Measured properties

When Ca19Ag8N7 (Fm-3m, 136 atoms per cell, diffraction) is measured, the conventional cell volume is 3205 Å³.

Researchers measured C4H8Br4STe (P-1, Z = 2, 100 K, diffraction) and found that its conventional cell volume is 577.9 Å³.

Researchers measured Ti3Al (α2, D0_19, P63/mmc, 8 atoms per cell) and found that its conventional cell volume is 134 Å³.

When KTaO3 (cubic perovskite, Pm-3m, 5 atoms per cell, 298 K) is measured, the conventional cell volume is 63.52 Å³.

Researchers measured CeVO4 (wakefieldite, I41/amd, 24 atoms per cell) and found that its conventional cell volume is 350.9 Å³.

When Li2CuO2 (Immm, 10 atoms per cell, 295 K, powder XRD) is measured, the conventional cell volume is 98.19 Å³.

When NdN (Fm-3m, 8 atoms per cell, diffraction) is measured, the conventional cell volume is 136.7 Å³.

When HfPtSi (Pnma, Z = 4, X-ray diffraction) is measured, the conventional cell volume is 190.4 Å³.

When PrFe4P12 (Im-3, 34 atoms per cell, diffraction) is measured, the conventional cell volume is 476.9 Å³.

When Li2Y5In9 (P4/nmm, 64 atoms per cell, 293 K, diffraction) is measured, the conventional cell volume is 1549 Å³.

Researchers measured TmTe3 (Cmcm, Z = 4, 300 K, diffraction) and found that its conventional cell volume is 460.6 Å³.

Researchers measured Mg2Si (Fm-3m, 12 atoms per cell, 295 K, powder X-ray diffraction) and found that its conventional cell volume is 256.4 Å³.